First-principles data

PBEsol predicts that Fe2Ni (C2/m) has a net spin moment of 1.98 Bohr magnetons per atom.
r2SCAN gives LaGaSn2 (P4/mmm) a volume-specific absorption cross-section σ_abs/V of a small sphere in H₂O (400–700 nm) of 13 μm²/μm³ and a volume-specific absorption cross-section σ_abs/V of a small sphere in H₂O (700–1350 nm) of 2.7 μm²/μm³.
r2SCAN+rVV10 gives the LiI(100)/Na3As(0001) interface a work of separation of 0.37 J/m^2, a minimum interfacial distance of 2.52 Å and an interface dipole (ID) of 0.89 eV.
r2SCAN gives CaIr2B2 (Fddd) a volume of 14.7 A^3/atom. When it is measured, the volume is 14.59 Å³/atom (diffraction).
r2SCAN predicts that La6Sb4O12Te3 (Fd-3m) has a formation enthalpy of -2.62 eV/atom.
r2SCAN predicts that La2Ru3Ir (R-3m) has a magnitude of CQ(Ru) of 79.4 MHz and a highest zero-field quadrupole resonance frequency of the Ru nuclei of 23.8 MHz.
TM gives ordered CdS0.8Se0.2 (I4/m) (+1% uniaxial strain along [001]) a volume of 20.6 A^3/atom.
r2SCAN+D4 predicts that Sb10Te3 (R-3m) has a volume of 31.6 A^3/atom. Experimentally, it has a volume of 30.84 Å³/atom (293 K, diffraction).
HSE06 + spin-orbit coupling gives electrons in Sr2Cu2S3 (C2/m) a 900 K Seebeck coefficient when doped to 1e+18 carriers per cubic centimeter of -617 μV/K, a 900 K Seebeck coefficient when doped to 1e+19 carriers per cubic centimeter of -419 μV/K, a 900 K Seebeck coefficient when doped to 1e+20 carriers per cubic centimeter of -227 μV/K and a 900 K Seebeck coefficient when doped to 1e+21 carriers per cubic centimeter of -71 μV/K.
SevenNet-l3i5 (machine-learned potential) gives Li5GaO4 (P2/m) a lowest zone-centre optic mode frequency (negative when imaginary) of 113.7 cm^-1.
HSE06 predicts that CaSn2Sb (P4/mmm) (-4.5% biaxial strain in the (001) plane) (remark: without LO-TO splitting) has an ω_max(Γ) of 216 cm^-1.
HSE06 predicts that SrPbAlTaO6 (F-43m) has a calculated minimum direct band gap of 5.16 eV and a calculated E_gap with SO coupling of 4.34 eV.
r2SCAN gives ZrO2 (Pca21) a phonon cut-off frequency ν_max of 792 cm^-1, a highest zone-centre LO frequency of 792 cm^-1, a mean phonon frequency of 373 cm^-1, a Debye temperature θD from the average phonon frequency of 715 K, a largest frequency gap in the phonon band structure of 0 cm^-1 and an E_ZPE of 69.3 meV per atom. Experimentally, ZrO2 (fluorite, Fm-3m) has a zone-centre LO phonon of 680 cm⁻¹.
r2SCAN+rVV10 gives Rb3ICl2 (P-3m1) a formation enthalpy of -2.08 eV/atom.
PBEsol predicts that LiMgSc5V2N8 (P3m1) has a volume of 10.2 A^3/atom.
r2SCAN+rVV10 gives the Nb2C(100)/WP2(010) interface a work of separation of 4.55 J/m^2, a minimum interfacial distance of 2.44 Å and a contact potential difference Φ(Nb2C) − Φ(WP2) of -1.68 eV.
r2SCAN+rVV10 gives C14H20CuN10O8 (P-1) an electron effective mass mn* (density of states) of 15 m_e, an effective conduction band density of states (300 K) of 1.4e+21 per cm³, a spacing of the two lowest conduction bands in the spin channel of the CBM of 1.87 eV, an exchange splitting between the conduction band minima of the two spin channels of 1.87 eV, a mh of 13 m_e and a hole DOS effective mass of 7.4 m_e.
r2SCAN gives RhCu2 (Cmcm) a density of states within about 0.2 eV of the Fermi energy of 1.003 states/eV per atom, an isotropic shear modulus μ (Hill approximation) of 57.10 GPa, a polycrystalline Young's modulus (Hill) of 155.8 GPa, a VRH Poisson's ratio of 0.364, an aggregate compressional wave velocity VP of 5.102 km s⁻¹ and a polycrystalline transverse sound velocity of 2.358 km s⁻¹.
r2SCAN predicts that Yb2FeS4 thiospinel has a N_5d(EF) of Yb in states/(eV·Yb atom) of 0.039, a N_4f(EF) of Yb in states/(eV·Yb atom) of 3.10, a N_3d(EF) of Fe in states/(eV·Fe atom) of 0.46 and a N_3p(EF) of S in states/(eV·S atom) of 0.066.
HSE06 gives the (001) surface of Co5Pd2 (C2/m) (15.1 Å film) (remark: doubtful: it includes the strain energy of another functional's geometry) a γ_surf of 1.16 J/m^2.
r2SCAN predicts that V2FeB2 (Immm) has a CIELAB lightness of 78, a color coordinate a* of 1, a b* value of 2 and a C*ab of 3.
r2SCAN gives ScMn3Pt12 (P4/mmm) a magnetization of 0.66 T and a spin polarization at the Fermi level of 17 %.
r2SCAN predicts that Zn2PdF6 (P-31m) has a centroid of the Zn-projected phonon DOS of 191 cm^-1, a centroid of the Pd-projected phonon DOS of 159 cm^-1 and a centroid of the F-projected phonon DOS of 288 cm^-1.
r2SCAN gives ScGeTaO6 (P42nm) (remark: signs depend on the cell's orientation) a second-order NLO tensor element d33 of -4.67 pm/V and a second-order NLO tensor element d31 of -1.26 pm/V.
r2SCAN gives Ba2Mg4GaSn3 (P-4m2) a density of states within about 0.2 eV of the Fermi energy of 0.358 states/eV per atom.
HSE06 gives NbCu4 (I4/m) a lowest zone-centre optic mode frequency (negative when imaginary) of 131.1 cm^-1.
PBEsol gives MgMn2P2 (P-3m1) a lowest zone-centre optic mode frequency (negative when imaginary) of 171.6 cm^-1.
r2SCAN+rVV10 predicts that K2ZnSnTe4 (I-42m) has a volume of 32.6 A^3/atom.
r2SCAN predicts that Ag substituting for Cu in Cu2SnTe3 (Cm) (1 in 10) has a substitution energy of 0.08 eV.
r2SCAN gives a Pt2RhSb(101) slab (P4/mmm) (half a layer of PtSb termination above PtRh) a γ_surf of 1.15 J/m^2.
LDA gives TiGeO4 (Cmmm) a calculated band gap of 1.12 eV.
r2SCAN predicts that Y3Mg3RhIrCu (P-6) has a dNN(Mg–Cu) of 2.68 Å, a dNN(Mg–Ir) of 2.83 Å, a dNN(Mg–Rh) of 2.83 Å and a dNN(Y–Ir) of 2.96 Å.